r2SCAN meta-GGA predicts that Sc2Ir (Fd-3m) has a d_NN(Sc–Ir) of 2.71 Å. r2SCAN meta-GGA gives Ag2OF (P2/m) an E_f of -0.64 eV atom⁻¹. r2SCAN meta-GGA predicts that BaPt3P (P4/nmm) has a mean Bader effective charge Q_B of Ba of 1.33 e, a mean Bader effective charge Q_B of Pt of -0.43 e and a mean Bader effective charge Q_B of P of -0.04 e. r²SCAN+rVV10 predicts that Hf5Sn3 (P63/mcm) has a bandwidth of hyperbolic dispersion of 0.00 eV, a metric chroma (C*) of 5, a perceptual lightness L* of 78, an a* (CIE 1976 L*a*b*) of -1, a color coordinate b* of 5 and a lowest plasma energy ħω_p over all polarisations of 2.22 eV. r2SCAN meta-GGA gives MgSiSb2 (I-42d) an ε_∞ (r2SCAN) of 10.92. r2SCAN meta-GGA predicts that a neutral aluminum antisite on the silver site in LiAgAl2S4 (I-42m) (40 atoms per supercell, pure elements as reference) has a defect formation energy of 2.24 eV. r²SCAN with HSE06 band edges gives a tin substitutional on indium in Cu2InAlS4 (I-42m) (at the defect's most favorable μ limit) a defect formation energy at mid-gap of 0.63 eV. r²SCAN+rVV10 gives Cs2TlInCl6 (Fm-3m) an electron effective mass of 0.39 m_e. r²SCAN, from the optical spectrum predicts that BaZn2Sn2 (P4/nmm) has a free-carrier plasma energy of 4.65 eV. r²SCAN+rVV10 gives Gd3NpO4Br4 (Amm2) a number of 5f electrons per neptunium atom in filled states of 4.2, an occupied Np 5f band centre relative to the VBM of -0.21 eV, a number of 2p electrons per oxygen atom in filled states of 4.8, an occupied O 2p band centre relative to the VBM of -4.68 eV, a number of 4p electrons per bromine atom in filled states of 5.4 and an occupied Br 4p band centre relative to the VBM of -4.24 eV. r²SCAN shifted to the HSE06 gap gives YWN3 (C2/c) a refractive index at 589 nm for light polarized at 23° to a of 2.63, a refractive index n_b at 589 nm of 2.66 and a refractive index at 45° from [001] at a wavelength of 589 nm of 2.75. r²SCAN+rVV10 gives the (021) surface of K2Te3 (Cmc21) a surface energy per unit area of 0.29 J/m². r²SCAN+rVV10 shifted to the HSE06 gap gives Rb3GaSe3 (C2/m) an E_onset (direct absorption, α = 1/μm) of 3.36 eV, a theoretical optical absorption onset relative to E_g of 0.29 eV, an E_onset (direct absorption, α = 10/μm) of 3.84 eV, a linear absorption coefficient (direct transitions, 589 nm) of 0.00 per μm and a η_max of an ideal 0.5 μm thick solar cell (direct transitions only) of 1.8 %. r²SCAN+rVV10 predicts that Ho3AlS6 (Cmc21) (remark: 4f moments left out) has a magnetization M of 0.00 μB/atom. PET-MAD (a learned potential that was trained on r²SCAN), at its own relaxed structure and not DFT's gives MnP-type PdGe (Pnma) a V/N of 16.2 Å3/atom. As measured, it has a volume of 15.75 Å³/atom (diffraction). PET-OMAD-S (machine-learned potential) gives GaAlBAs3(010) surface (Cm) (3.8 Å thin film) a surface energy per unit area of 0.62 J/m².